Calculations on BeSr₂Ba₂O₅ (Pmc2₁, No. 26) with r2SCAN yield a heat of formation of -2.9 eV/atom.
With r2SCAN, we obtain for LuCoSn (Pnma) a bulk resistivity times mean free path along the axis where the product is largest of 39.6 ×10⁻¹⁶ Ω m².
With r2SCAN, we obtain for Hf4GeP (P4/mcc) a calculated electronic band gap Eg with SOC included of 0.00 eV.
With r2SCAN, we obtain for In₃Ag₃Sr (Pmmn, No. 59) a hyperbolic bandwidth of 0.00 eV and a mean ε2 over 800–2500 nm (interband only, no Drude term) of 52.
Measurements on HfB2O5 (P21/c) find a = 4.385, b = 6.906, c = 8.976 Å (X-ray diffraction, on the paper's own axes). Calculations on HfB2O5 (P21/c) with r²SCAN+D3 yield a lattice constant a of 4.373 Å, a unit cell dimension b of 6.894 Å, a lattice parameter c of 8.950 Å and a beta of 90.77 deg.
With AM05, we obtain for RuMnCaGe₂ (I4̄m2, No. 119) (spin spiral with a rotation angle of 120°) a total magnetic moment per atom of 0.0 μ_B/atom.
Calculations on the (100) SbOF₃ surface (P1̄, No. 2) (outermost layer F, subsurface F and F, from the bulk band edges) with HSE06 yield a CBM depth below vacuum of 6.2 eV.
Calculations on BeOsGe (Fdd2, No. 43) with r2SCAN yield a calculated density of 12.33 g/cm3, an energy above the convex hull of competing phases of 12 meV/atom and a cohesive energy per atom of 5.45 eV/atom.
With r2SCAN, we obtain for Pa₂BiPmO₈ (Pmmm, No. 47) a dNN(Pa–O) of 2.30 Å, a dNN(Pm–O) of 2.42 Å and a dNN(Bi–O) of 2.43 Å.
With MS-PBEl, we obtain for Mg₆W (Fm3̄m, No. 225) a heat of formation of 0.4 eV/atom.
Calculations on Ba2HFI2 (P-4m2) with PBEsol yield a bulk modulus of 32 GPa.
Calculations on In₂RuLaBa (P4/mmm, No. 123) with r2SCAN yield an interband imaginary permittivity ε″ at 3 eV of 14 and an interband imaginary permittivity ε″ at 5 eV of 5.9.